Simulation summary

Compound	Space group	System	Theory	Remark	Result	measured
Au4Rb10S	#166	-	r2SCAN	-	net spin moment 0.17 μB per atom	-
Cu6Au5In	Cmmm	-	r2SCAN	-	ε2^inter(0.5 eV) 72; ε2^inter(0.75 eV) 28; ε2^inter(1 eV) 11; ε2^inter(1.25 eV) 5.4; ε2^inter(1.5 eV) 3.2; ε2^inter(2 eV) 4.1	-
InNiPdCd	#216	-	SevenNet-l3i5 (machine-learned potential)	-	lowest Γ-point phonon frequency excluding acoustic modes (imaginary reported as negative) 103.6 cm-1	-
C12H13ClN2O3	#4	-	HSE06	-	calculated smallest direct gap 4.26 eV; calculated band gap with SOC 4.26 eV	-
MnTa5	#123	-	r2SCAN	-	average Bader volume per Ta atom 17.2 Å³; average Bader volume per Mn atom 14.7 Å³	-
ordered Y2Hf0.5Ti1.5O7	#166	-	LAK	doubtful: it includes the strain energy of another functional's geometry	E_form -3.79 eV/atom	-
ScAgS2	#122	-	PBEsol	-	E_form -1.12 eV/atom	-
CoRu2	#194	-	r2SCAN	-	net spin moment 0.72 μB per atom	-
Ti4Cu2O	Fd-3m	-	r2SCAN	-	Re(ε) at 633 nm 4.5; Im(ε) at 633 nm 20	-
Ag2BaSiTe3S	#8	-	r²SCAN+rVV10	-	Te 5s-band center vs. VBM (occupied states) -11.54 eV; per-atom electron population of the occupied Te(5p) states 4.7; Te 5p-band center vs. VBM (occupied states) -2.99 eV; per-atom electron population of the occupied S(3p) states 4.9; S 3p-band center vs. VBM (occupied states) -3.82 eV	-
barium thiosilicate	#40	-	r²SCAN+rVV10	-	elastic stiffness C11 55.9 GPa; elastic stiffness C12 24.0 GPa; elastic stiffness C13 31.2 GPa; elastic stiffness C22 50.3 GPa; elastic stiffness C23 25.5 GPa; elastic stiffness C33 70.6 GPa	-
MoS2	P63/mmc	-	r²SCAN with spin–orbit coupling	-	ratio of electrical conductivity to relaxation time at 900 K without doping 0.0034 ×10¹⁸ per Ω m s	-
yttrium oxyfluoride	#166	molybdenum diffusing interstitially, rhombohedral, charge state +2	HSE06	In r2SCAN the search met a form with two or more host atoms on other elements' sites, 3.9 eV under the path's top; The program warned of excitonic_instability at the lowest form or on the highest hop, so an electronic state may not be the lowest	E_mig within the (0 0 1) plane 4.90 eV	-
Fm-3m Pt(111) on P63/m Si3N4(0001)	-	-	r²SCAN+rVV10	this method failed a lab check: work of separation	ideal work of separation 3.27 J/m²	-
Y8GeTe3Se3	#166	sulfur at the tellurium position (S_Te), substitution level 1/6	PBEsol	-	average DOS within approximately ±0.4 eV of the Fermi level 0.449 states/eV per atom	-
RhLa2B10	#55	-	r2SCAN	-	per-atom electron population of the occupied La(5d) states 1.7; band center ε_5d − EF of occupied La states -4.18 eV; per-atom electron population of the occupied La(4f) states 0.2; band center ε_4f − EF of occupied La states -2.58 eV; per-atom electron population of the occupied Rh(4d) states 7.9; band center ε_4d − EF of occupied Rh states -3.50 eV	-
ordered CoAs0.25Sb0.75	#25	-	BLYP	-	average DOS within approximately ±0.4 eV of the Fermi level 0.723 states/eV per atom	-
AlGa2P3	#119	biaxial ε∥ = +1%, (001) plane	PBEsol	-	atomic volume 20.4 Å³ per atom	-
fluorite-type purple plague	-	-	TM	-	atomic volume 17.9 Å³ per atom	volume = 18.00 Å³/atom (diffraction)
K3WOS4H	#31	-	r²SCAN+rVV10	-	EFG Vzz (W) -7.79 ×10²¹ V/m²; asymmetry parameter of the electric field gradient at W 0.47; EFG Vzz (O) 0.45 ×10²¹ V/m²; asymmetry parameter of the electric field gradient at O 0.83; magnitude of the O quadrupole coupling constant 0.279 MHz; highest O NQR frequency 0.076 MHz	-
Rb2K2ZnSb2	R-3m	-	r²SCAN+rVV10	-	energy above the ground-state hull 25 meV atom⁻¹; energy of cohesion 2.07 eV/atom; mass density 2.98 g/cm^3; formation energy with SOC -0.533 eV/atom	-
ZnTi4C2S	#187	-	r2SCAN	-	bulk modulus B0 150 GPa	-
Nd10OSe14	#142	structure from r2SCAN with the rVV10 vdW correction	TASK	4f levels left out	calculated VBM–CBM gap 2.37 eV	-
Y2MgRu2	P4/mbm	-	r2SCAN	-	atomic volume 21.1 Å³ per atom	-